Calculated properties

- orthorhombic AlPSe4 (space group P222, No. 16): r²SCAN+rVV10 m*_h,a 0.87 m₀, b-axis hole mass m_h,b 2.0 m₀, m_h* along c 2.7 m₀
- tetragonal intermetallic Pd15InSn4 (space group P4/mmm, No. 123): r2SCAN meta-GGA V_zz(In) 0.76 ×10²¹ V/m², quadrupole asymmetry parameter for indium 0.00, In quadrupolar coupling constant C_Q (absolute value) 14.2 MHz, highest pure quadrupole resonance frequency of indium 2.37 MHz
- monoclinic Na2MnS2O8 (space group C2/c, No. 15): r²SCAN+U with the gap of HSE06, with independent particles extinction coefficient κ of the film at a wavelength of 193 nm 0.01, n_film(193 nm) 1.77
- rhombohedral Ni5CrP6O24 (space group R3, No. 146): r²SCAN+U bulk elastic modulus 110 GPa
- rhombohedral La8As3P3N (space group R-3m, No. 166): r²SCAN+rVV10 V_zz(As) 2.14 ×10²¹ V/m², quadrupole asymmetry parameter for arsenic 0.25, As quadrupolar coupling constant C_Q (absolute value) 16.1 MHz, highest pure quadrupole resonance frequency of arsenic 8.13 MHz, V_zz(P) 0.65 ×10²¹ V/m², quadrupole asymmetry parameter for phosphorus 0.21
- monoclinic intermetallic In3Pt2 (space group C2/m, No. 12): HSE06 hybrid DFT density of states within about 0.4 eV of the Fermi energy 0.190 states/eV per atom
- tetragonal intermetallic Pt2NiSn (space group I4/mmm, No. 139): r2SCAN meta-GGA magnetic moment 0.00 μB per atom
- Pm-3m ZrRu(110) on I-42m Zr3GeO8(101), fit 2: r²SCAN+rVV10 shortest interatomic distance across the interface 2.10 Å, interface dipole barrier 1.45 eV
- orthorhombic intermetallic CaCuCd2 (space group Cmcm, No. 63), (130) face: r2SCAN meta-GGA surface energy per unit area 0.83 J/m²
- tetragonal intermetallic WPt2Cu (space group P4/mmm, No. 123): r2SCAN meta-GGA CIE L* 80, a* (CIELAB colour) 2, b* value -4, CIELAB chroma C* 4
- K2AgS8O26 (space group P-1): r2SCAN meta-GGA Ag local moment 0.47 Bohr magnetons
- tetragonal intermetallic Ti4NbFe5 (space group P4/mmm, No. 123): r2SCAN meta-GGA C11 363 GPa, C12 89.9 GPa, C13 109 GPa, C33 331 GPa, C44 75.5 GPa, C66 77.7 GPa
- Sc4Li3Zn (space group P4/mmm), on the lattice of Sc4Pd3Zn: r2SCAN meta-GGA density of states within about 0.2 eV of the Fermi energy 1.087 states/eV per atom
- NiAs-type NbS (space group P63/mmc, No. 194), at 2.5 GPa: HSE12s V/N 15.0 Å3/atom; vs measured: NbS (P63/mmc) at ambient pressure: volume = 15.42 Å³/atom (diffraction)
- triclinic Al2MnSeS3 (space group P1, No. 1): r2SCAN meta-GGA maximum sphere-projected spin moment 4.23 Bohr magnetons
- tetragonal intermetallic Sr4Pd (space group I4/mmm, No. 139): r²SCAN+rVV10 ρ × λ (worst axis) 41.8 ×10⁻¹⁶ Ω m²